DFT results

tetragonal Ni4Pt5Zn [P4/mmm] by r²SCAN + spin-orbit coupling => spin magnetisation 0.44 T
tetragonal LaPd2GaGe [P4/nmm] by r2SCAN => interband ε2 (3 eV) 6.6, interband ε2 (5 eV) 7.4
tetragonal Tl2CdGeS4 [I-42m] by HSE06 => calculated band gap 1.62 eV
BeVF4 [Cmcm] by r²SCAN+U => mean spins with what they induce (V) 3 μB
PtAuAg2 [P-6m2] by SevenNet-0 (machine-learned potential) => lowest optical phonon at the zone centre (negative if imaginary) 27.08 cm⁻¹
orthorhombic SrLaPdPt [Amm2] by r2SCAN => volume 26.1 Å³ per atom
triclinic Cs2NaIF6 [P-1] by r2SCAN => mean electron effective mass 3.90 electron masses
tetragonal Cu3FeS4 [I-42m] by PBEsol => current weighted mean free path at 300 K 3.9 nm, currents spin polarisation towards the majority 48 %
cubic TaV4W [F-43m] by r2SCAN => absorption of a small sphere in water (400 to 700 nm) 9.1 μm²/μm³, absorption of a small sphere in water (700 to 1350 nm) 2.8 μm²/μm³
tetragonal Pt2Ni2CuRu3 [I4mm] by r2SCAN => calculated band gap 0.00 eV
hexagonal Sr7H12Br2 [P-6], temperature: 300 K by r2SCAN => cubic forces at classical thermal displacements percent of harmonic 20, four phonon percent of heat carrying phonons scattering 10, tunnelling percent of conductivity 5
RbBiZnTe3 [Cmcm] by r²SCAN+rVV10 => net magnetic moment 0.00 μB per atom
monoclinic Zn2Sc2S5 [C2/c] by r²SCAN+rVV10 => volume 20.2 Å³ per atom
C10H10N2NiS8 [P21/c] by r²SCAN+rVV10 => calculated band gap 0.18 eV
tetragonal Y2Au2In(201) surface [P4/mbm], terminated by Au over Y by r2SCAN => work function 3.47 eV
NiTe2/PdS2 monolayer contact by r²SCAN+rVV10 => unrelaxed work of separation 0.316 J/m², spacing 3.154 Å, work function of the contact 4.659 eV, change of vacuum level on adding the sheet 0.004 eV
La5Sn2O12 [C2/m] by HSE06 => calculated gap of one spin 5.25 eV
orthorhombic BaF2, O on the F site, Wyckoff 4c, x = 0.36, y = 0.25, z = 0.43, in the chemical potential limit that most favors the defect by r²SCAN with HSE06 band edges => formation energy with Fermi level at valence band top (charge +1) -0.57 eV, formation energy with Fermi level at valence band top (charge 0) 1.31 eV, formation energy with Fermi level at valence band top (charge -1) 5.48 eV
AlB2-type YSi2(10-10)/ThOS(001) by r²SCAN+rVV10 (remark: this method failed a lab check: work of separation) => work of separation 0.932 J/m²
orthorhombic ScHfIr2 [Immm] by MACE-MPA-0 (machine-learned potential) (remark: doubtful: it relaxed to a cell whose proportions differ from the given one's by over 8%) => shear modulus (Hill average) 30.14 GPa, Young's modulus (Hill average) 85.42 GPa, elastic constant C11 178.8 GPa, elastic constant C12 167.6 GPa, elastic constant C44 75.89 GPa, Poisson's ratio (Hill average) 0.417
tetragonal Pd12Ag3Al [P4/mmm] by r2SCAN => net magnetic moment 0.00 μB per atom
a-Al2HfO5, Mo on the Al site, site average, Fermi energy at the valence-band edge, relative to body-centred cubic molybdenum and face-centred cubic aluminum by r2SCAN (remark: the same calculation in HSE06 failed its lab check; a learned potential made the glass) => formation energy (charge +3) 0.11 eV, formation energy (charge +2) 1.08 eV, formation energy (charge +1) 2.87 eV, formation energy (charge 0) 5.51 eV, formation energy (charge -1) 8.94 eV
tetragonal Eu3S2F4 [I4/mmm] by HSE06 => calculated gap of one spin 3.26 eV
monoclinic CsGe8H [P21/m] by r2SCAN => volume 23.8 Å³ per atom
tetragonal Sc4HfAl3 [P4/mmm] by r2SCAN => electrons per atom (filled shells, Sc 3d) 1.9, band centre from the Fermi level (filled shells, Sc 3d) -1.59 eV, electrons per atom (filled shells, Hf 5d) 3.1, band centre from the Fermi level (filled shells, Hf 5d) -1.13 eV, electrons per atom (filled shells, Al 3p) 2.4, band centre from the Fermi level (filled shells, Al 3p) -2.52 eV
MnPa2MoO8 [I-4m2] by r²SCAN+U => quadrupole coupling size (Mo) 0.377 MHz, highest NQR line (Mo) 0.113 MHz, field gradient Vzz (O) 3.68 ×10²¹ V/m², field gradient's asymmetry (O) 0.22, quadrupole coupling size (O) 2.28 MHz, highest NQR line (O) 0.677 MHz
GaN(0001)/Ta2Co interface by r²SCAN with HSE06 band edges (remark: this method failed its lab check) => electron barrier 0.40 eV, hole barrier 2.75 eV
Cs3Ho2YS6 [C2/m] by HSE06 (remark: 4f levels left out) => calculated least direct gap 3.37 eV
epsilon-Cu3Sn [Pmmn] by r2SCAN => resistivity at 300 K (a) 5.5 μΩ cm, resistivity at 300 K (b) 6.3 μΩ cm, resistivity at 300 K (c) 7.1 μΩ cm [experiment: Cu3Sn (Cmcm): resistivity 8.93 μΩ cm (polycrystal, 295 K, van der Pauw); Cu3Sn (phase not stated): resistivity 8.93 μΩ cm (298 K)]
orthorhombic BaCaPtGa [Amm2] by r2SCAN => electrons per atom (filled shells, Ga 4p) 2.8, band centre from the Fermi level (filled shells, Ga 4p) -2.12 eV
monoclinic TlOsOBr4 [C2/m] by r²SCAN+rVV10 => mean Bader basin volume (Tl) 25.8 Å³, mean Bader basin volume (Os) 13.7 Å³, mean Bader basin volume (O) 12.0 Å³, mean Bader basin volume (Br) 29.8 Å³
Ti2Ta2NbB6 [Cmmm] by r2SCAN => electrons per atom (filled shells, Ti 3d) 2.9, band centre from the Fermi level (filled shells, Ti 3d) -2.22 eV, electrons per atom (filled shells, Ta 5d) 3.9, band centre from the Fermi level (filled shells, Ta 5d) -2.95 eV, electrons per atom (filled shells, Nb 4d) 4.1, band centre from the Fermi level (filled shells, Nb 4d) -3.96 eV